DFT results

formula & symmetry & case & theory & result & experimental value \\
\hline
Zr4Rh5Ir & C2/m & - & r2SCAN & shear modulus 66.1 GPa; Young's modulus 178 GPa; Poisson ratio 0.35; density 10.6 g/cm³; hydrostatic bulk modulus 198 GPa; universal anisotropy index 0.23 & - \\
SiOS & I212121 & - & r2SCAN+rVV10 & bulk modulus 38 GPa & - \\
Mg4Au5In & P4/mmm & - & r2SCAN & unscreened plasma energy of free electrons 7.49 eV; least unscreened plasma energy over polarisations 6.89 eV; plasmonic quality −ε1/ε2 at 633 nm 2.0; sunlight absorbed by an opaque piece 15 %; daylight through a 10 nm film 22 %; width of hyperbolic range 0.00 eV & - \\
calcium fluoride & Fm-3m & +1.5% equibiaxial strain in (110) & HSE06 & electron effective mass 0.55 m_e & - \\
Hf3O & R-3c & wavelength: 555, thickness: 200 & PBEsol & yellowness b* -1; chroma C* 2; share of sunlight that a flat surface absorbs 45 %; transmittance of daylight through a film 200 nm thick 0.00 %; width of the hyperbolic range of photon energy 0.00 eV; contrast of the reflectance between polarisations at 555 nm 4 points & - \\
LiCo5Se8 & F-43m & - & r2SCAN & theoretical band gap 0.00 eV & - \\
Sn3Ge3Cl16 & P1 & +4.5% uniaxial strain along [100] & r2SCAN+rVV10 & theoretical smallest direct gap 1.793 eV & - \\
(211) epsilon-Fe5Al8 surface & - & - & r2SCAN & surface energy 1.72 J/m2 & - \\
InGa2Al3As6 & P3m1 & +0.8% axial strain in the [11-20] direction & r2SCAN+D3(BJ) & hole mass (harmonic mean over directions) 0.268 m_e & - \\
α-nickel molybdate & C2/m & - & WC & largest spin moment on one atom 1.515 μB & ordered moment 1.62 μB (for Ni, 1.5 K, neutron powder diffraction) \\
Li2Ca4Si4O13 & P-1 & - & r2SCAN & elastic constant (C44) 40.7 GPa; elastic constant (C55) 41.5 GPa; elastic constant (C66) 63.7 GPa; elastic constant (C14) -7.2 GPa; elastic constant (C15) 4.3 GPa; elastic constant (C16) -0.6 GPa & - \\
inverse trirutile Cr2TeO6 & - & - & r2SCAN+U+rVV10 & bulk modulus 228 GPa & - \\
CaLaCuS3 & Pnma & - & r2SCAN & hole mass (along b) 2.4 m_e; hole mass (along a) 5.1 m_e; hole mass (along c) 6.7 m_e & - \\
CuO & P42/mmc & Pd substituting for Cu, 25% Pd & r2SCAN & density of states within about 0.4 eV of the Fermi level 0.545 states/eV per atom & - \\
Ca2Rh12Si7 & P-6 & - & r2SCAN & mean Bader charge (Ca) 1.41 e; mean Bader charge (Rh) -0.73 e; mean Bader charge (Si) 0.85 e & - \\
BaAg2CuV2O8 & P-1 & - & r2SCAN & magnetic moment 0.00 μB/atom & - \\